DFT results

Q: What does PBE+D3 give for ZnSe in Cmc2$_1$, No. 36?
A: The volume is 23.3 Å^3/atom.
When ZnSe (F-43m) is measured, the volume is 22.76 Å³/atom (diffraction).

Task: estimate the r²SCAN result for Cs$_3$ZnGaO$_4$ in P2$_1$2$_1$2$_1$, No. 19.
Answer: volume 21.2 Å^3/atom

Q: What does r2SCAN+U give for CrO$_2$H in R$\bar{3}$m, No. 166?
A: The volume is 8.5 Å^3/atom.
Experiment gives CrO2H (Pmn21) a volume of 7.82 Å³/atom (diffraction).

Q: What does PET-OMat-S (machine-learned potential) give for cubic BAs in F$\bar{4}$3m, No. 216 (at 5 GPa)?
A: The volume is 13.5 Å^3/atom.
When BAs (F-43m) at ambient pressure is measured, the volume is 13.63 Å³/atom (diffraction).

Q: What does r2SCAN+rVV10 give for BiBr$_3$ in R$\bar{3}$c, No. 167?
A: The volume is 33.3 Å^3/atom.
In the lab, BiBr3 (C2/m) shows a volume of 36.37 Å³/atom (diffraction).

Q: What does r²SCAN give for Ca$_3$Al$_4$B$_{12}$ in I4/mmm, No. 139?
A: The volume is 12.8 Å^3/atom.

Q: What does r2SCAN+rVV10 give for alpha-AlPO$_4$?
A: The volume is 12.5 Å^3/atom.
Experimentally, AlPO4 (P3121) has a volume of 12.88 Å³/atom (298 K, diffraction).

Q: What does r²SCAN give for Ho$_3$Ni$_3$Ga in Cmcm, No. 63?
A: The volume is 18.4 Å^3/atom.

Task: estimate the PBE result for ZrBe$_4$C$_3$ in R$\bar{3}$m, No. 166.
Answer: volume 8.4 Å^3/atom

Task: estimate the vdW-DF-cx result for SiSe in Cmcm, No. 63.
Answer: volume 24.2 Å^3/atom

Task: estimate the r2SCAN+rVV10 result for Ba$_2$TaSbO$_6$ in Fm$\bar{3}$m, No. 225.
Answer: volume 15.3 Å^3/atom

Q: What does r2SCAN+rVV10 give for Li3Ag9Au4Te8 in C2?
A: The volume is 23.1 Å^3/atom.

Task: estimate the optB88-vdW result for ordered Ga$_{0.5}$Al$_{0.5}$N in P3m1, No. 156 ((0001) biaxial strain, ε = +2.4%).
Answer: volume 11.7 Å^3/atom

Task: estimate the PBE result for AuGaBi in Cmce, No. 64.
Answer: volume 24.3 Å^3/atom

Task: estimate the PBEsol result for Cs3CoS3 in Cmcm.
Answer: volume 36.4 Å^3/atom

Q: What does PBE give for PdRh3 in Pm-3m?
A: The volume is 14.4 Å^3/atom.

Q: What does r2SCAN+rVV10 give for Ba$_2$Pt$_2$I in P6$_3$/mmc, No. 194?
A: The volume is 33.1 Å^3/atom.

Q: What does r2SCANh give for Ba$_2$CaWO$_6$ in I4/m, No. 87?
A: The volume is 14.8 Å^3/atom.
In experiments on it, the volume is 14.81 Å³/atom (diffraction).

Q: What does HSE06 give for Li2Fe4O7 in P21?
A: The volume is 12.5 Å^3/atom.

Q: What does r2SCAN+rVV10 give for Lu$_5$PtTe$_4$ in R$\bar{3}$m, No. 166?
A: The volume is 26.5 Å^3/atom.

Q: What does r²SCAN give for ErOsSi in Pnma, No. 62?
A: The volume is 17.5 Å^3/atom.

Q: What does MACE-MPA-0 (machine-learned potential) give for Fe$_2$Pt$_3$Ni$_3$ in Cmmm, No. 65 (at 20 GPa)?
A: The volume is 12.2 Å^3/atom.

Task: estimate the LAK result for Ba2NCl in R-3m.
Answer: volume 28.4 Å^3/atom

Task: estimate the PET-OMAD-S (machine-learned potential) result for anatase (TiO$_2$) (at 5 GPa).
Answer: volume 11.0 Å^3/atom
When TiO2 (I41/amd) at ambient pressure is measured, the volume is 12.01 Å³/atom (diffraction).

Q: What does CHGNet 0.3.0 (machine-learned potential) give for antifluorite Mg$_2$Si (-1.5% [110] uniaxial strain)?
A: The volume is 21.4 Å^3/atom.
In experiments on unstrained Mg2Si (Fm-3m), the volume is 21.22 Å³/atom (diffraction).

Task: estimate the HSE06 result for Bi$_2$TcO$_5$ in C2/c, No. 15.
Answer: volume 13.7 Å^3/atom

Task: estimate the PBEsol result for rock-salt NaBr.
Answer: volume 26.0 Å^3/atom
When it is measured, the volume is 26.65 Å³/atom (305 K, diffraction).

Q: What does MACE-MPA-0+D3(BJ) (machine-learned potential) give for zinc-blende HgSe in F-43m?
A: The volume is 29.7 Å^3/atom.
When it is measured, the volume is 28.15 Å³/atom (diffraction).

Q: What does LDA give for K3Sb in P63/mmc?
A: The volume is 38.9 Å^3/atom.
In the lab, it shows a volume of 42.02 Å³/atom (diffraction).

Task: estimate the optB88-vdW result for GaBP$_2$ in P$\bar{4}$m2, No. 115 ((001) biaxial strain, ε = -1.5%).
Answer: volume 15.6 Å^3/atom

Q: What does PBEsol give for Sn$_2$SbTe in P4/mmm, No. 123?
A: The volume is 29.4 Å^3/atom.

Task: estimate the PBEsol result for B2 AuZn in Pm$\bar{3}$m, No. 221 (at 10 GPa).
Answer: volume 14.4 Å^3/atom
Experiment gives AuZn (Pm-3m) at ambient pressure a volume of 15.48 Å³/atom (diffraction).